Calculated properties

* MoRhPt in I4mm, No. 107: r2SCAN meta-GGA lightness in the CIE L*a*b* color space 87, CIE a* -1, colour coordinate b* 2, CIELAB chroma C* 2
* Zr2At3Br3 in P-62m, No. 189: r2SCAN+rVV10 Zr–Br nearest-neighbor distance 2.69 Å, Zr–At nearest-neighbor distance 3.02 Å
* rocksalt rubidium chloride in Fm-3m, No. 225: DFT (PBEsol) (remark: without LO-TO splitting) highest-frequency Γ mode without LO–TO splitting 114 1/cm [experiment: RbCl (Fm-3m): highest zone-centre phonon 118 cm⁻¹ (film, far-infrared transmission)]
* MgCdTe2 in P3m1, No. 156: r2SCAN and r2SCAN+rVV10 high-frequency dielectric constant ε_∞ 7.72, index of refraction 2.78, n_max − n_min 0.147, normal-incidence reflectance below the band gap 0.222, electronic polarizability volume 20.4 Å³ per formula unit, frequency of the highest polar LO mode 260 1/cm
* Ba5ZnCd5 in Amm2, No. 38, +2% biaxial (001) strain at constant perpendicular cell length: r2SCAN meta-GGA calculated band gap 0.00 eV
* LaGeP2 in P2_1/m, No. 11: r2SCAN+rVV10 enthalpy of formation -0.82 eV per atom
* Pd3ZrSSe4 in P3m1, No. 156: HSE06 hybrid DFT N(E) within ~0.2 eV of E_F 0.361 states/eV per atom
* Sn(SCN)F in Pnma, No. 62, electrons: r2SCAN + spin-orbit coupling Seebeck coefficient S at T = 900 K and doping concentration 1e+18 cm⁻³ -734 uV/K, Seebeck coefficient S at T = 900 K and doping concentration 1e+19 cm⁻³ -536 uV/K, Seebeck coefficient S at T = 900 K and doping concentration 1e+20 cm⁻³ -338 uV/K, Seebeck coefficient S at T = 900 K and doping concentration 1e+21 cm⁻³ -146 uV/K
* Hf3Cu4Si6 in I4/mmm, No. 139: r2SCAN meta-GGA volume per atom 14.6 Å3/atom
* Hf2TiIr2In3 in Amm2, No. 38: r2SCAN meta-GGA EFG V_zz (Ti) 4.87 ×10²¹ V/m², electric field gradient asymmetry η at the titanium nucleus 0.38
* RuSn2 in I4/mcm, No. 140: r2SCAN meta-GGA reflection dip wavelength λ_dip 570 nm, dip reflectance 37 %
* SrMgSn in P6_3mc, No. 186: r2SCAN meta-GGA real part of the dielectric constant at a wavelength of 633 nm 15, imaginary permittivity ε″ at 633 nm 47